Computed values

## rock-salt CaTe [Fm-3m], on the r2SCAN+rVV10 structure
RPA results
compression modulus: 41 GPa
observed: bulk modulus 42 GPa (powder)

## C2Nb3P2V [P3m1, no. 156]
PET-MAD-S 1.6 (machine-learned potential) results
compression modulus: 215 GPa